Computed values

We ran r2SCAN, at 300 K with vibrations on Cu2Ag6Zn3Si2 (P-43m, No. 215) and found that its r2SCAN volume at room temperature including vibrational effects is 15.48 Å³ per atom. We ran HSE on WRuNi2 (P4/mmm, No. 123) and found that its incompressibility is 294 GPa. We ran r2SCAN+rVV10 on CdSnP2(100) on a MgSiAs2(001) substrate (remark: not checked against measurements) and found that its VBM of CdSnP2 relative to MgSiAs2 is 0.01 eV and its CBM of CdSnP2 relative to MgSiAs2 is -0.60 eV. We ran r²SCAN on Ca4Pt3Au (P4/mmm, No. 123) and found that its DOS at E_F with SOC is 0.25 per eV per atom. When TbDyC4 (C2/m, No. 12) is calculated with r²SCAN, the enthalpy of formation is -0.37 eV/atom. When AgMgVO4 (I-4, No. 82) is calculated with r²SCAN, the maximum longitudinal piezoelectric modulus e is 0.24 C m⁻², the piezoelectric coefficient d_33 maximized over crystal orientation is 7.2 pC/N, the highest shear-mode piezoelectric charge coefficient is 20.2 pC/N, the magnitude of the hydrostatic piezoelectric coefficient d_h is 0.0 pC/N, the longitudinal piezoelectric g constant maximised over direction is 114 mV m/N and the maximum piezoelectric coupling k² for the thickness mode is 1.1 %. When Ta2Ge (Pnma, No. 62) is calculated with r2SCAN, from the Fermi surface, the mean plasma energy ħω_p is 3.29 eV. When ZnCo2S4 (Fd-3m, No. 227) (for T = 600 K) is calculated with r²SCAN, the frequency at 50% cumulative lattice thermal conductivity for 100 nm grains is 91 cm⁻¹ and the frequency at 90% cumulative lattice thermal conductivity for 100 nm grains is 236 cm⁻¹. We ran r²SCAN on Ta2PtAl3 (R-3m) and found that its plasma frequency ω_p is 3.94 eV, its square root of the mean-square Fermi velocity is 4.84 ×10⁵ m/s, its product of resistivity and mean free path is 16.1 ×10⁻¹⁶ Ω m², its smallest principal plasma frequency is 3.79 eV, its maximum plasma energy ħω_p is 4.22 eV and its product of resistivity and electron mean free path along the most favourable axis is 15.1 ×10⁻¹⁶ Ω m². We ran r2SCAN+SOC on holes in BaMg(SO4)2 (R-3, No. 148) (remark: The holes are so heavy that they may hop rather than move in bands, which the calculation assumes) and found that its Seebeck coefficient (1e+18 cm⁻³ doping, 600 K) is 826 μV/K, its Seebeck coefficient (1e+19 cm⁻³ doping, 600 K) is 628 μV/K, its Seebeck coefficient (1e+20 cm⁻³ doping, 600 K) is 430 μV/K and its Seebeck coefficient (1e+21 cm⁻³ doping, 600 K) is 236 μV/K. We ran r²SCAN on the (111) surface of Cu5O2(AsO4)2 (P-1) (ending in O over O) and found that its filled surface-state level above E_v is 0.11 eV and its tensile surface stress τ averaged over in-plane directions is 0.4 N/m. We ran r²SCAN on Hf2AuAl2 (P4/mbm, No. 127) and found that its L* value is 76, its redness (a*) is 0.00, its CIELAB b* is 0.00 and its CIELAB chroma C* is 0.00. When ordered Mg0.5Hg0.5S (R-3m, No. 166) is calculated with r²SCAN, the effective mass of electrons in the (001) plane is 0.59 m_0 and the electron mass parallel to the c-axis is 0.21 m_0. When Tl2CeGeSe4 (P2/m, No. 10) is calculated with r2SCAN+rVV10, the mean Tl Bader volume is 30.5 Å³, the mean Ce Bader volume is 19.7 Å³, the mean Ge Bader volume is 18.6 Å³ and the mean Se Bader volume is 31.4 Å³. When CaFe2SnO6 (R3, No. 146) is calculated with r2SCAN+U, the mean Ca Bader volume is 11.4 Å³, the mean Fe Bader volume is 7.9 Å³, the mean Sn Bader volume is 10.5 Å³ and the mean O Bader volume is 12.9 Å³. When Ba2CrNbO6 (Fm-3m, No. 225) ([111] axis strained uniaxially by -1.6%) is calculated with GGA-PBEsol (remark: not the ground state), the lattice parameter a is 7.966 angstrom, the density is 6.776 g/cm3, the average nearest-neighbour interatomic distance is 2.151 angstrom, the shortest Ba–neighbor distance in the first coordination shell is 2.794 angstrom, the maximum first-shell bond length around barium is 2.835 angstrom and the average Poisson strain is 0.400 %. In experiments on unstrained Ba2CrNbO6 (Fm-3m), a = 8.055 Å (powder, Rietveld refinement). We ran r²SCAN on Zr10In3Sb3 (P-62m, No. 189) and found that its unscreened Drude plasma energy is 2.29 eV, its smallest eigenvalue of the unscreened plasma frequency tensor is 1.90 eV, its lowest plasmon excitation energy is 16.08 eV, its absorptance averaged over the solar spectrum in the opaque limit is 47 %, its fraction of daylight transmitted by a 10-nm-thick film is 23 % and its hyperbolic window width is 0.00 eV. We ran non-SCC DFTB (tight binding) on beta-cristobalite SiO2 (I-42d, No. 122) ([100] axis strained uniaxially by +3%) and found that its E_strain is 2.420 meV per atom and its σ (uniaxial, tension positive) is 1.861 GPa. We ran mBJ on Ti3Ni3PtBi4 (Cm, No. 8) and found that its calculated band gap E_g is 0.30 eV. When NiSi2P3 (Cm, No. 8) (Imm2 configuration) is calculated with DFT-LDA, the D(E) averaged from about 0.4 eV below to about 0.4 eV above E_F is 0.263 states/eV per atom. We ran r2SCAN+rVV10 on K4PoSe (P4/mmm) and found that its energy spacing of the two uppermost valence bands is 0.00 eV. We ran DFT-LDA on AgCrTeF2 (P4/mmm) (spins parallel) and found that its net magnetization is 0.66 μB/atom. We ran r2SCAN+SOC on holes in Rb2PtTe2 (Immm, No. 71) (remark: The undoped crystal's own electrons and holes change the coefficient by 10 μV/K or more up to 10¹⁹ per cm³ at 900 K, and the second set's often at heavier doping and lower temperature too. Those values hang on the gap, and on giving electrons and holes the same relaxation time. r2SCAN usually makes a gap too narrow. HSE06 gives these bands a gap of 1.57 eV) and found that its highest power factor normalised by the relaxation time at room temperature is 30 ×10¹⁰ W/(m K² s), its highest power factor normalised by the relaxation time at 600 K is 51 ×10¹⁰ W/(m K² s) and its highest power factor normalised by the relaxation time at 900 K is 62 ×10¹⁰ W/(m K² s). We ran r2SCAN+rVV10 with HSE06 band edges on interstitial Ca in SrCaSe2 (P4/nmm) (in the growth that favours it most) (remark: further charges may be stable) and found that its energy of formation for net charge +2 with the electron chemical potential at the VBM is -1.90 eV and its energy of formation for net charge +1 with the electron chemical potential at the VBM is 1.03 eV. When ZnIn2SnO6 (R3, No. 146) is calculated with MACE-MPA-0 (machine-learned potential) (remark: without LO-TO splitting), the highest-frequency Γ mode without LO–TO splitting is 595 cm⁻¹. When CaIn2Ga2 (I4/mmm, No. 139) is calculated with HSE, the D(E) averaged from about 0.4 eV below to about 0.4 eV above E_F is 0.241 states/eV per atom. When the (010) surface of Na2VO(P2O7) (P21/c, No. 14) (outermost layer O, subsurface Na) is calculated with r2SCAN+U, the atom-projected moment m of the V atoms closest to the surface is 0.74 μB. We ran r2SCAN+rVV10 on Th2As3S (Pmma, No. 51) and found that its calculated band gap E_g is 0.00 eV. When K2Li2PuSe4 (C2/m, No. 12) is calculated with r2SCAN+rVV10, the main component V_zz of the EFG tensor at K is -0.60 ×10²¹ V/m², the (V_xx − V_yy)/V_zz at the K site is 0.03, the absolute value of eQV_zz/h at the potassium nucleus is 0.873 MHz, the frequency of the uppermost K NQR line is 0.436 MHz, the main component V_zz of the EFG tensor at Li is -0.043 ×10²¹ V/m² and the (V_xx − V_yy)/V_zz at the Li site is 0.57. When MoPt6Ga (P4/mmm) is calculated with r²SCAN, the elastic constant C11 is 344 GPa, the elastic constant C12 is 213 GPa, the elastic constant C13 is 207 GPa, the elastic constant C33 is 337 GPa, the elastic constant C44 is 96.0 GPa and the elastic constant C66 is 110 GPa. We ran r2SCAN with HSE06 band edges on a Ca-on-Zr antisite in orthorhombic perovskite CaZrS3 (remark: further charges may be stable) and found that its full width at half maximum of the emission band at room temperature for electron capture at charge -1 is 0.48 eV. We ran r²SCAN on CsP4H7 (P1) and found that its m_e* (18° from [1−1−1]) is 0.31 m_0, its m_e* (14° from [11−1]) is 1.4 m_0 and its effective mass of conduction electrons along a direction inclined 20° to the reciprocal lattice vector a* is 2.5 m_0.